r2SCAN+U gives TlFeO2 (space group Ima2) an enthalpy of formation of -1.35 eV/atom.

r2SCAN+rVV10 predicts that OsSb2(010) on top of tetragonal GeO2(110) has an ideal work of separation of 0.48 J/m^2, a shortest interfacial contact distance of 2.10 Å and an interface dipole (ID) of -1.11 eV.

r2SCAN predicts that Sr3AlN3 (space group P63/m) has an energy spacing of the two uppermost valence bands of 0.00 eV.

PBEsol gives AgAuCuSbSe4 (space group P222) an atomic volume of 21.7 Å3/atom.

r2SCAN+rVV10 gives C7H13IO5 (space group C2) a 5p orbital population per I atom (occupied states) of 5.0 and a centroid of the occupied I 5p PDOS (E_VBM = 0) of -1.29 eV.

r2SCAN+U gives (H3O)K2UO2(C2O4)2(HSeO3)·H2O (space group P-1) a shortest H–O distance of 0.98 Å, a shortest C–O distance of 1.23 Å, a shortest O–Se distance of 1.66 Å, a shortest U–O distance of 1.79 Å and a shortest K–O distance of 2.64 Å.

r2SCAN gives Sr5Ca (space group Pmmn) an enthalpy of formation of 0.01 eV/atom.

r2SCAN+rVV10 predicts that Sr8PtN4 (space group R-3m) has an enthalpy of formation of -0.73 eV/atom.

r2SCAN predicts that CaRhF6 (space group C2/m) has a max. atomic-sphere spin moment ms of 0.58 μ_B.

SevenNet-l3i5 (machine-learned potential) gives Ti2CrIr2CuGa2 (space group P-4m2) an arithmetic mean of the Voigt and Reuss shear moduli of 29.36 GPa, a VRH Young's modulus of 83.76 GPa, a single-crystal elastic constant C11 of 264.3 GPa, a single-crystal elastic constant C12 of 120.1 GPa, a single-crystal elastic constant C13 of 187.3 GPa and a single-crystal elastic constant C33 of 189.6 GPa.

r2SCAN+SOC predicts that Ag2SnTeS2 (space group Cmc21) (remark: The undoped crystal's own electrons and holes change the coefficient by 10 μV/K or more up to 10¹⁸ per cm³ at 600 K and up to 10¹⁹ at 900 K, and the second set's often at heavier doping and lower temperature too. Those values, of which some even have their sign reversed, hang on the gap, and on giving electrons and holes the same relaxation time. r2SCAN usually makes a gap too narrow. HSE06 gives these bands a gap of 1.06 eV) has a thermopower S (undoped, T = 300 K) of -655 uV/K, a thermopower S (undoped, T = 600 K) of -318 uV/K and a thermopower S (undoped, T = 900 K) of -209 uV/K.

the bands' velocities (r2SCAN, with PBEsol's spin-orbit correction) gives Hf2TlC MAX phase (spin-orbit: if heavy) a plasma energy ħω_p (r2SCAN) of 4.02 eV.

r2SCAN gives Sc4AgGa12 (space group Im-3m) an elastic constant C11 of 137 GPa, an elastic constant C12 of 60.4 GPa and an elastic constant C44 of 40.9 GPa.

r2SCAN+SOC gives BaThBr6 (space group Pmma) a spin splitting ΔEVB of 0.00 meV, a spin-splitting parameter α of the valence band of 0.00 eV Å, a conduction-band spin splitting of 0.00 meV and a conduction band spin splitting parameter αc of 0.00 eV Å.

r2SCAN+SOC gives n-type carriers in Mg3In2F8 (space group C2/m) a Seebeck coefficient at 600 K and a carrier concentration of 1e+18 cm⁻³ of -672 uV/K, a Seebeck coefficient at 600 K and a carrier concentration of 1e+19 cm⁻³ of -474 uV/K, a Seebeck coefficient at 600 K and a carrier concentration of 1e+20 cm⁻³ of -279 uV/K and a Seebeck coefficient at 600 K and a carrier concentration of 1e+21 cm⁻³ of -103 uV/K.

HSE06 predicts that Ta substituting for Zn in chalcopyrite ZnGeAs2 (space group I-42d) (1 in 8) (remark: doubtful: the k-mesh, or the interpolation on it, may be too coarse) has a net spin magnetisation per cell of 1 μ_B and a largest local spin magnetic moment μ_spin of 0.586 μ_B.

r2SCAN+U gives FeNb3(PO4)6 (space group R3) a shortest P–O distance of 1.49 Å, a shortest Nb–O distance of 1.94 Å and a shortest Fe–O distance of 1.98 Å.

r2SCAN+rVV10 gives rhombohedral LaFeO3 (space group R-3c) (-1% uniaxial strain along [0001]) an atomic volume of 12.0 Å3/atom. In the lab, unstrained LaFeO3 (Pnma) shows a volume of 12.11 Å³/atom (diffraction).

r2SCAN+SOC gives ordered Ga0.5Al1.5O3 (space group R-3) a spin splitting ΔEVB of 0.00 meV, a spin-splitting parameter α of the valence band of 0.00 eV Å, a conduction-band spin splitting of 0.00 meV and a conduction band spin splitting parameter αc of 0.00 eV Å.

r2SCAN+rVV10 predicts that PtAl(100) on top of Au(111), coincidence cell 4 has an ideal work of separation of 2.51 J/m^2, a shortest interfacial contact distance of 2.56 Å and a contact potential difference Φ(PtAl) − Φ(Au) of -0.529 eV.

r2SCAN predicts that LiRh2Zn3 (space group Cmmm) has a spectral extent of optical hyperbolicity of 0.00 eV and a mean imaginary part of the interband dielectric function from 800 to 2500 nm of 25.

r2SCAN gives Cu6Au5Zn (space group Immm) a Cu 3d partial density of states at the Fermi level per eV per Cu atom of 0.093, an Au 5d partial density of states at the Fermi level per eV per Au atom of 0.082 and a Zn 3d partial density of states at the Fermi level per eV per Zn atom of 0.007.

r2SCAN gives YPt2Ge2 (space group P4/nmm) an avg. Bader charge (Y) of 1.82 e, an avg. Bader charge (Pt) of -1.22 e and an avg. Bader charge (Ge) of 0.30 e.

MACE-MPA-0+D3(BJ) (machine-learned potential) predicts that CuC4N2H4Cl2 (space group C2/m) (at 6 GPa) has a min. optical phonon freq. at Γ (imag. as negative) of 119.4 cm⁻¹.

r2SCAN with HSE06 band edges predicts that P on Si's site in Cu3Ga3SiSe8 (space group P-4) has a (0/+) thermodynamic transition level above the valence band edge of 1.14 eV, a (0/+) thermodynamic transition level below the conduction band edge of 0.84 eV, a (−/0) thermodynamic transition level above the valence band edge of 1.25 eV and a (−/0) thermodynamic transition level below the conduction band edge of 0.74 eV.

r2SCAN+SOC gives Ag2HgSiTeSe3 (space group Cm) (remark: The undoped crystal's own electrons and holes change the coefficient by 10 μV/K or more up to 10¹⁹ per cm³ at 600 K and up to 10²⁰ at 900 K, and the second set's often at heavier doping and lower temperature too. Those values, of which some even have their sign reversed, hang on the gap, and on giving electrons and holes the same relaxation time. r2SCAN usually makes a gap too narrow. HSE06 gives these bands a gap of 0.81 eV) a thermopower S (undoped, T = 300 K) of -351 uV/K, a thermopower S (undoped, T = 600 K) of -169 uV/K and a thermopower S (undoped, T = 900 K) of -130 uV/K.

r2SCAN predicts that Rh9Ir2Pd (space group P4/mmm) has a Vzz at the Pd nucleus of -0.34 ×10²¹ V/m², a Pd-site field-gradient asymmetry parameter of 0.00, a magnitude of the Pd quadrupole coupling constant of 5.48 MHz and a highest Pd NQR frequency of 1.64 MHz.

r2SCAN with hybrid band edges predicts that a Sc0.9Al0.1O1.5 gate dielectric on 4H-SiC (remark: a learned potential made the glass) has a valence band offset of 4H-SiC with respect to Sc0.9Al0.1O1.5 of 2.272 eV.

r2SCAN gives ZrTi5Co6 (space group Cmmm) a Zr 4d partial density of states at the Fermi level per eV per Zr atom of 0.66, a Ti 3d partial density of states at the Fermi level per eV per Ti atom of 0.76 and a Co 3d partial density of states at the Fermi level per eV per Co atom of 0.20.

r2SCAN gives Cu3Ag (space group R-3m) an ωp of 8.64 eV, an rms Fermi velocity ⟨v_F²⟩^(1/2) of 11.6 ×10⁵ m/s, a ρλ of 7.76 ×10⁻¹⁶ Ω m², an ωp,min of 8.02 eV, a maximum plasma frequency of 8.93 eV and a resistivity–mean free path product along the best axis of 7.12 ×10⁻¹⁶ Ω m².

r2SCAN predicts that TaNiRhPd (space group Pmmm) has an unscreened intraband plasma energy of 2.94 eV, a lowest bare plasma energy over all polarisations of 2.79 eV, a lowest plasmon frequency of 9.37 eV, a solar absorptance of an opaque sample of 40 %, a fraction of daylight transmitted by a 10-nm-thick film of 9 % and a spectral extent of optical hyperbolicity of 0.00 eV.

r2SCAN+rVV10 predicts that K3Na3GeI8 (space group R-3m) has an avg. Bader vol. (K) of 22.5 Å3, an avg. Bader vol. (Na) of 10.3 Å3, an avg. Bader vol. (Ge) of 20.1 Å3 and an avg. Bader vol. (I) of 55.6 Å3.